Computed values

crystal  space group  case  method  remark  result  experiment
R-3m Bi₃Se₄(0001) on top of Pm-3m YbPd(111)  -  -  r²SCAN+rVV10  -  ideal work of separation (W_sep) 2.75 J m⁻²; shortest distance across the interface 2.62 angstrom; Φ(Bi₃Se₄) − Φ(YbPd) 1.74 eV  -
BaSn₂O₃  C2/c, monoclinic  hole carriers  HSE06 + spin-orbit coupling  -  (S²σ/τ)_max at T = 300 K 9.3 ×10¹⁰ W/(m K² s); (S²σ/τ)_max at T = 600 K 21 ×10¹⁰ W/(m K² s); (S²σ/τ)_max at T = 900 K 34 ×10¹⁰ W/(m K² s)  -
wurtzite GaN  -  As-C pair (As_N–C_Ga)  HSE  As_N–C_Ga(+1) can rearrange into a lower defect; As_N–C_Ga can rearrange into a lower defect  binding energy of the complex ((As_N–C_Ga) (q = +1) formed from As_N (q = 0) + C_Ga (q = +1), positive means attraction) 1.70 eV  -
Na₅CuO₄  C2/m, monoclinic  -  GGA-PBEsol  -  lowest zone-centre optic mode frequency (negative when imaginary) 119.9 1/cm  -
GdNi2P2  I4/mmm  -  r²SCAN  -  d_NN(Ni–P) 2.27 angstrom; d_NN(Gd–P) 2.99 angstrom  -
film of F-43m TiPtSn(110) on C2/m SrBi₂O₄(100)  -  -  r²SCAN+rVV10 with HSE06 band edges  -  ΔE_v (TiPtSn relative to SrBi₂O₄) 2.74 eV; ΔE_c (TiPtSn relative to SrBi₂O₄) 0.417 eV  -
NaCePu₂S₄  P2/m, monoclinic  -  r²SCAN  -  Drude plasma frequency 0.92 eV; Fermi-surface rms average of v_F 1.43 ×10⁵ m/s; ρλ 90.7 ×10⁻¹⁶ Ω m²; minimum plasma frequency 0.49 eV; maximum plasma frequency 1.20 eV; figure of merit ρλ along the optimal transport axis 49.6 ×10⁻¹⁶ Ω m²  -
Cs₅Au₄Br  Immm, orthorhombic  -  r²SCAN  -  electron effective mass 0.62 mₑ  -
PbZrO₃  P2₁/c, monoclinic  (110) face, film 8.7 angstroms in thickness  LDA  -  calculated minimum direct energy gap 2.132 eV  -
Cd4SeS3  R3m  V on Cd's site, site 3a at 0 0 0  r²SCAN+rVV10 with HSE06 band edges  -  emission bandwidth at 300 K for hole capture by a center of charge 0 0.35 eV  -
NbO₂F  Cc, monoclinic  -  r²SCAN  -  modulus of elasticity in shear 43 GPa; elastic modulus 79 GPa  -
I4/mmm WSi2(101) on Fd-3m ScNi2(111)  -  -  r²SCAN+rVV10  -  ideal work of separation (W_sep) 4.21 J m⁻²; shortest distance across the interface 2.11 angstrom; Φ(WSi₂) − Φ(ScNi₂) 0.41 eV  -
amorphous In2O3  -  Ag on In's site  HSE  this method missed its lab check; a learned potential made the glass  standard deviation of the site distribution of vertical levels for the -1 to 0 transition, referenced to the valence band top 0.24 eV; standard deviation of the site distribution of vertical levels for the -2 to -1 transition, referenced to the valence band top 0.27 eV  -
Gd₂Pd₂Pb  P4/mbm, tetragonal  -  r²SCAN  metallic, and in good metals electrons carry most of the heat  B/G 2.71; longitudinal acoustic velocity 3.50 km/s; sound velocity v_T (shear mode) 1.74 km/s; average sound velocity 1.96 km/s; Debye characteristic temperature 205 K; theoretical minimum κ_L 0.48 W/(m K)  -
LaNi2Ga2  P4/nmm  -  r²SCAN  -  La 5d partial density of states at the Fermi level per eV per La atom 0.78; La 4f partial density of states at the Fermi level per eV per La atom 0.080; Ni 3d partial density of states at the Fermi level per eV per Ni atom 0.57; Ga 4s partial density of states at the Fermi level per eV per Ga atom 0.050; Ga 4p partial density of states at the Fermi level per eV per Ga atom 0.56  -
Pd₆Au₂BP  R-3, rhombohedral  -  r²SCAN  -  EFG tensor eigenvalue V_zz for B -0.08 ×10²¹ V/m²; B quadrupolar asymmetry parameter η_Q 0.00; B quadrupolar coupling constant C_Q (absolute value) 0.082 MHz; highest pure quadrupole resonance frequency of boron 0.041 MHz; EFG tensor eigenvalue V_zz for P 4.19 ×10²¹ V/m²; P quadrupolar asymmetry parameter η_Q 0.00  -
In₃SnBr₅  P2₁2₁2₁, orthorhombic  -  r²SCAN+rVV10  -  slope of E_g versus pressure -161 meV/GPa; calculated hydrostatic deformation potential of the gap (dE_g/dlnV) 3.35 eV; calculated direct-gap volume deformation potential a_V 3.45 eV; bulk modulus 20.9 GPa  -
AgNO₃  R3c, rhombohedral  hole carriers  r²SCAN + spin-orbit coupling  -  Seebeck coefficient S at T = 300 K and doping concentration 1e+18 cm⁻³ 790 μV K⁻¹; Seebeck coefficient S at T = 300 K and doping concentration 1e+19 cm⁻³ 592 μV K⁻¹; Seebeck coefficient S at T = 300 K and doping concentration 1e+20 cm⁻³ 394 μV K⁻¹; Seebeck coefficient S at T = 300 K and doping concentration 1e+21 cm⁻³ 199 μV K⁻¹  -
La₂YSi₂  P4/mbm, tetragonal  -  r²SCAN  -  silicon 3p occupation number per atom 3.0; barycentre of the filled part of the Si 3p band referenced to the Fermi energy -1.55 eV  -
Ni₁₄GaAl  P4/mmm, tetragonal  -  r²SCAN  -  Ni 3d partial density of states at the Fermi level per eV per Ni atom 1.12; Ga 4s partial density of states at the Fermi level per eV per Ga atom 0.060; Ga 4p partial density of states at the Fermi level per eV per Ga atom 0.19; Al 3p partial density of states at the Fermi level per eV per Al atom 0.19  -
Zr₂Ir  I4/mmm, tetragonal  -  r²SCAN  doubtful  electron-phonon coupling constant λ 0.591  Zr2Ir (tetragonal CuAl2 type, I4/mcm): electron–phonon coupling constant 0.83 (by McMillan's formula, specific heat and Tc)
interface of calcium stannate with K₀.₅Ag₀.₅Ta₀.₂₅Nb₀.₇₅O₃, coherently strained to (001)-oriented K₀.₅Ag₀.₅Ta₀.₂₅Nb₀.₇₅O₃  -  -  a dielectric-dependent hybrid + spin-orbit coupling  -  ΔE_v (CaSnO₃ relative to K₀.₅Ag₀.₅Ta₀.₂₅Nb₀.₇₅O₃) -1.010 eV; calculated bandgap of CaSnO₃ 4.951 eV; calculated bandgap of K₀.₅Ag₀.₅Ta₀.₂₅Nb₀.₇₅O₃ 2.798 eV  -
Mg₈ScAl₁₅Ge₈N₃₂  I-4, tetragonal  -  r²SCANh  -  cell volume per atom 11 Å^3/atom  -
C₁₆H₁₂Br₂N₄Zn  P-1, triclinic  -  r²SCAN+rVV10  -  zinc 3d occupation number per atom 10; occupied Zn 3d band centre relative to the VBM -4.74 eV; carbon 2p occupation number per atom 2.8; occupied C 2p band centre relative to the VBM -4.78 eV; nitrogen 2p occupation number per atom 3.4; occupied N 2p band centre relative to the VBM -4.18 eV  -
Ir₄CuIn₄  Imm2, orthorhombic  -  r²SCAN  the magnetic order is undecided  magnetic moment 0.0 μB per atom  -
Fe₁₂O₁₃  P1, triclinic  at 300 kelvin  r²SCAN+U  -  phonon thermal conductivity (κ_ph) 4.4 W/(m K); κ_lat without phonon-isotope scattering 4.4 W/(m K); κ_L at 100 nm grain size 3.4 W/(m K); lattice thermal diffusivity 1.3 mm²/s; heat capacity at constant volume (C_v) 3.30 MJ/(m³ K); specific-heat-weighted anharmonic phonon linewidth in percent of frequency 3.5  -
C₁₂H₂₆N₂O₁₀  P-1, triclinic  -  r²SCAN+rVV10  -  elastic stiffness constant C11 37.4 GPa; elastic stiffness constant C12 17.3 GPa; elastic stiffness constant C13 21.1 GPa; elastic stiffness constant C22 27.0 GPa; elastic stiffness constant C23 17.8 GPa; elastic stiffness constant C33 65.9 GPa  -
Heusler alloy Ru₂TiGe  -  -  r²SCAN shifted to the HSE06 gap  -  589 nm absorption coefficient due to k-conserving transitions 26 per μm; ideal solar cell efficiency for a 0.5 μm thick absorber with direct absorption only 19.7 %  -
Sr2Cu  C2/m  neutral Cu vacancy, 36-atom cell  HSE  -  DOS within ~0.4 eV of E_F 0.701 states/eV per atom  -
La₅Al₂Sb  I4/mcm, tetragonal  -  r²SCAN  -  heat of formation -0.6 eV/atom  -
Pt₂PdIn  P4/mmm, tetragonal  -  PBEsol + spin-orbit coupling  -  electron–phonon coupling constant λ 0.32; percentage of the electron-phonon coupling constant λ from the three lowest branches 46 %; critical temperature for superconductivity 0.00 K; T_c (anisotropic) 0.00 K; electronic heat capacity coefficient renormalised by electron-phonon coupling 9.7 mJ/(K² mol of formula units); Fermi-level density of states g(E_F) summed over spin 0.78 per eV per atom  -
MgCd₃Te₄  P3m1, trigonal  -  PET-OMat-S (machine-learned potential)  -  lowest zone-centre optic mode frequency (negative when imaginary) 23.61 1/cm  -